DFT results

monoclinic Fe₂Nb₅VSe₂₀ in #6 | r2SCAN+rVV10 | Se–Se nearest-neighbor distance: 2.35 Å | shortest Fe–Se distance: 2.42 Å | shortest V–Se distance: 2.44 Å | shortest Nb–Se distance: 2.47 Å
pyrite-type silicon diarsenide | PBEsol | formation enthalpy: -0.01 eV per atom [lab value: SiAs2 (Pbam): formation enthalpy -11.1 kJ/mol (298 K, direct synthesis drop calorimetry)]
eta-diiron carbide | PBEsol | majority-spin plasma energy: 3.4 eV | majority-spin electronic density of states N_↑(E_F): 0.20 per eV per atom | λ_ep for majority-spin carriers: 0.30 | spin-resolved λ_tr for the majority channel: 0.32 | minority-spin plasma energy: 3.2 eV | minority-spin density of states at the Fermi level: 0.58 per eV per atom
triclinic Gd₄Fe₄O₁₁ in #1 | r2SCAN+U | magnetic moment: 0.00 Bohr magnetons per atom
hexagonal Dy₂Ni₁₂P₇ in #174 | r2SCAN | Fermi-level DOS projected onto Dy 5d orbitals (per eV per Dy atom): 0.40 | Fermi-level DOS projected onto Ni 3d orbitals (per eV per Ni atom): 0.54 | Fermi-level DOS projected onto P 3p orbitals (per eV per P atom): 0.28
monoclinic MoO(P₂O₇) in #12 | HSE06 | ε_∞: 3.52 | index of refraction: 1.88 | birefringence δ: 0.254 | reflectance in the transparent region below the gap: 0.093 | electronic polarizability volume: 14.4 Å³ per formula unit
orthorhombic SnICl in #62, p-type conduction | r2SCAN + SOC | thermoelectric power (TEP) at 900 K with doping of 1e+18 per cubic centimetre: 779 μV/K | thermoelectric power (TEP) at 900 K with doping of 1e+19 per cubic centimetre: 581 μV/K | thermoelectric power (TEP) at 900 K with doping of 1e+20 per cubic centimetre: 382 μV/K | thermoelectric power (TEP) at 900 K with doping of 1e+21 per cubic centimetre: 184 μV/K
monoclinic C₁₇H₁₄AgClN₂O₅ in #11 | r2SCAN+rVV10 | 2p-projected electron count per N site in the occupied bands: 3.6 | VBM-referenced center of mass of the occupied N 2p partial DOS: -5.23 eV | 1s-projected electron count per H site in the occupied bands: 0.7 | VBM-referenced center of mass of the occupied H 1s partial DOS: -5.81 eV | 3p-projected electron count per Cl site in the occupied bands: 1.4 | VBM-referenced center of mass of the occupied Cl 3p partial DOS: -8.40 eV
tetragonal ZrCr₂ in #141, (110) face, outermost layer a half-occupied layer of Cr, subsurface Zr | r2SCAN | E_vac − E_F: 3.91 eV
tetragonal MoPt₂Cu in #123, (110) face, 7.8-Å-thick slab | PET-OMat-S (machine-learned potential) | surface energy γ: 2.19 J m⁻²
monoclinic CsAg₂BiS₃ in #14 | HSE06 | theoretical VBM–CBM gap: 1.74 eV
cubic trimagnesium diarsenide in #206, Li(Mg) center, in the growth limit that most favours this defect | r2SCAN with HSE06 band edges (remark: further charges may be stable) | midgap formation energy: 0.52 eV
orthorhombic Mg₂CdZn₂Se₅ in #44 | r2SCAN+rVV10 | B_0: 57 GPa
tetragonal La₂Rh₄P₃ in #119 | r2SCAN | avg. Bader vol. (La): 19.4 Å^3 | avg. Bader vol. (Rh): 18.7 Å^3 | avg. Bader vol. (P): 15.9 Å^3
Ca2W3O8 in Cm | r2SCAN+U | B_0: 147 GPa
amorphous Si₀.₈₇Al₀.₁₃O₁.₁₁₃N₀.₅₄₈ | HSE06 (remark: a learned potential made the glass) | theoretical bandgap energy with band tails included: 4.636 eV